| formula | space group | measured | functional | V/N [Å³/atom] |
|---|---|---|---|---|
| monoclinic NaVSi2O6 | #15 | volume 10.67 Å³/atom (diffraction) | r²SCAN+D3 | 10.5 |